## Mn-Pd-Pt-Ni compound Mn6PdPt3Ni4 (#1)
HSE06 results
remark: not the ground state; doubtful: it includes the strain energy of another functional's geometry
energy of formation: -0.4 eV per atom

## rocksalt OU
PBE results
energy of formation: -2.2 eV per atom

## rubidium gold tantalum telluride (Rb2AuTaTe4) (#70)
r2SCAN+rVV10 results
energy of formation: -0.7 eV per atom

## La-Zn compound LaZn2 (#194)
r2SCAN results
energy of formation: -0.4 eV per atom
experiment: LaZn2 (Imma): formation enthalpy = -101 kJ/mol (at 298 K, by solution calorimetry in tin)

## MgPtIn (F-43m)
r2SCAN results
energy of formation: -0.7 eV per atom

## potassium lanthanum telluride (KLaTe2) (#166)
r2SCAN+rVV10 results
energy of formation: -1.7 eV per atom

## K2PdP2S6 (Pnma)
r2SCAN+rVV10 results
energy of formation: -0.8 eV per atom

## Sn3Ge (I-42d)
MACE-MPA-0 (machine-learned potential) results
energy of formation: 0.1 eV per atom

## antifluorite K2S
HSEsol results
energy of formation: -1.2 eV per atom
experiment: formation enthalpy = -1.32 eV/atom (298 K)

## CuAg4Ga2 (Cmmm)
r2SCAN results
energy of formation: 0.0 eV per atom

## barium calcium hafnium oxide (BaCaHf2O6) (#225)
MS1 results
energy of formation: -3.4 eV per atom

## Pt3Au3Te8 (R-3m)
r2SCAN+rVV10 results
energy of formation: -0.2 eV per atom

## ScNbF8 (Amm2)
N12 results
remark: doubtful: it includes the strain energy of another functional's geometry
energy of formation: -3.4 eV per atom

## C2CaF6O6S2 (#148)
SOGGA results
remark: doubtful: it includes the strain energy of another functional's geometry
energy of formation: -1.8 eV per atom

## calcium indium phosphide (Ca3InP3) (#62)
r2SCAN results
energy of formation: -1.2 eV per atom

## Hf0.5Ti0.5N (#225), random-alloy phase
r2SCAN results
energy of formation: -1.9 eV per atom